{"formula": "SrCa(CO3)2", "sg": "Pmc21, #26", "xc": "an estimate of Ce³⁺'s light (PBEsol ΔSCF and a learned potential's force constants, scaled to measurement)", "estimated Ce³⁺ 5d–4f photoluminescence (PL) energy [eV]": 3.53}